| formula | symmetry | case | functional | result | expt. |
|---|---|---|---|---|---|
| NaCl-type lithium bromide (LiBr) | - | - | PET-OMAD-S (machine-learned potential) | average linear CTE at 300 K 38.45 ppm/K; Grüneisen constant γ at 300 K 1.737; heat capacity at 300 K under constant pressure 49.98 J/(mol K); entropy at 298.15 K 72.66 J/(mol K) | linear thermal expansion coefficient = 49.8 10⁻⁶/K (293 K), Grüneisen parameter = 1.7 (298 K, thermal expansion), heat capacity = 11.69 cal/(mol K) (298 K), standard entropy = 74.3 J/(mol K) (298 K) |
| hexagonal Ag2O | P-3m1 | - | DFT (PBEsol) | entropy at 298.15 K 107.13 J/(mol K) | Ag2O (Pn-3m): standard entropy = 121.8 J/(mol K) (298 K) |
| Ga2NP | P-4m2 | - | DFT (PBEsol) | frequency of the lowest Γ-point optical mode (negative values denote imaginary frequencies) 126.0 cm^-1; average linear CTE at 300 K 5.558 ppm/K; linear thermal expansion coefficient perpendicular to the c axis at 300 K 6.511 ppm/K; c-axis coefficient of thermal expansion (CTE) at 300 K 3.652 ppm/K; Grüneisen constant γ at 300 K 0.887; heat capacity at 300 K under constant pressure 82.44 J/(mol K) | - |
| AcNaPo2 | R-3m | element: Na | PBEsol, harmonic, at constant volume | harmonic lattice specific heat at 298 K computed with the PBEsol functional 98.4 J/(mol K) | - |
| LiBF4 | Cmcm | - | a learned potential, harmonic, on a structure that the potential relaxed and DFT didn't | first phononic band gap edge ratio from a machine-learned interatomic potential (upper/lower, 1 when there is no gap) 1.38; EZP (ML potential) 84.5 meV per atom; vibrational entropy at 298 K from a machine-learning potential 112.2 J/(mol K) | - |
| BeFe2O12Te4 | I-42d | - | a learned potential, quasi-harmonic to first order, at constant pressure, on a structure that the potential relaxed and DFT didn't | constant-pressure heat capacity at 300 K from a machine-learning potential 355 J/(mol K) | - |
| Ca2FeNiO6 | R-3 | - | PBEsol, harmonic | upper bound over lower bound of the lowest phononic bandgap from DFT-PBEsol (taken as 1 without a gap) 1.05; E_ZPE from PBEsol phonons 58.2 meV per atom; vibrational contribution to the entropy at T = 298 K from DFT-PBEsol 209 J/(mol K) | - |
| PScSe4Th2 | C2/c | - | PBEsol, quasi-harmonic to first order, at constant pressure | constant-pressure heat capacity at 300 K calculated with PBEsol 192.0 J/(mol K) | - |
| rock-salt KCl | Fm-3m | - | DFT (PBEsol) | average linear CTE at 300 K 37.37 ppm/K; Grüneisen constant γ at 300 K 1.582; heat capacity at 300 K under constant pressure 51.14 J/(mol K); entropy at 298.15 K 82.82 J/(mol K) | linear thermal expansion coefficient = 38 10⁻⁶/K (rock-salt), Grüneisen parameter = 1.42 (high-temperature harmonic limit, corrected to fixed volume, thermal expansion and bulk modulus), heat capacity = 51.3 J/(mol K) (298 K), standard entropy = 82.59 J/(mol K) (sylvite, 298 K) |
| Au3Cd | Pm-3m | - | PET-OMAD-S (machine-learned potential) | frequency of the lowest Γ-point optical mode (negative values denote imaginary frequencies) 71.08 cm^-1; average linear CTE at 300 K 17.11 ppm/K; Grüneisen constant γ at 300 K 2.887; heat capacity at 300 K under constant pressure 102.44 J/(mol K); entropy at 298.15 K 196.04 J/(mol K) | - |
| GeMgYb | Pnma | - | r2SCAN, harmonic, at constant volume | constant-volume heat capacity at 298 K (r2SCAN, harmonic approximation) 71.1 J/(mol K) | - |
| BaHg | Pm-3m | - | PET-OMAD-S (machine-learned potential) | average linear CTE at 300 K 24.36 ppm/K; Grüneisen constant γ at 300 K 1.625; heat capacity at 300 K under constant pressure 51.32 J/(mol K); entropy at 298.15 K 118.82 J/(mol K) | - |
| cubic Laves phase CaNi2 | - | - | PBEsol with the coupling to phonons | electronic heat capacity coefficient γel 9.35 mJ/(mol K²) | Sommerfeld coefficient = 18 mJ/(mol K²) (by relaxation calorimetry, on a single crystal) |
| tetragonal diiron boride | - | double counting: fixed, kelvin: 600 | PBEsol+DMFT at 600 K with a fixed double counting, paramagnetic | band gap of the paramagnetic state from DMFT 0.0 eV; m*/m_band (DMFT) 2.5; Sommerfeld coefficient γ per formula unit from DMFT 46.1 mJ/(mol K²); largest long-lived local moment along one axis in paramagnetic DMFT 1.1 μ_B; largest single-axis instantaneous local moment from dynamical mean-field theory 2.03 μ_B | Fe2B (I4/mcm): band gap = 0 eV (a metal, no gap), Sommerfeld coefficient = 10.641 mJ/(mol K²) |
| AgPt | P-3m1 | - | PET-OMAD-S (machine-learned potential) | frequency of the lowest Γ-point optical mode (negative values denote imaginary frequencies) 42.99 cm^-1; average linear CTE at 300 K 10.74 ppm/K; linear thermal expansion coefficient perpendicular to the c axis at 300 K 9.521 ppm/K; c-axis coefficient of thermal expansion (CTE) at 300 K 13.17 ppm/K; Grüneisen constant γ at 300 K 2.270; heat capacity at 300 K under constant pressure 49.38 J/(mol K) | - |
| Cd2MgS3 | P3m1 | - | PET-OMAD-S (machine-learned potential) | frequency of the lowest Γ-point optical mode (negative values denote imaginary frequencies) 37.49 cm^-1; average linear CTE at 300 K 4.102 ppm/K; Grüneisen constant γ at 300 K 0.454; heat capacity at 300 K under constant pressure 137.10 J/(mol K); entropy at 298.15 K 199.92 J/(mol K) | - |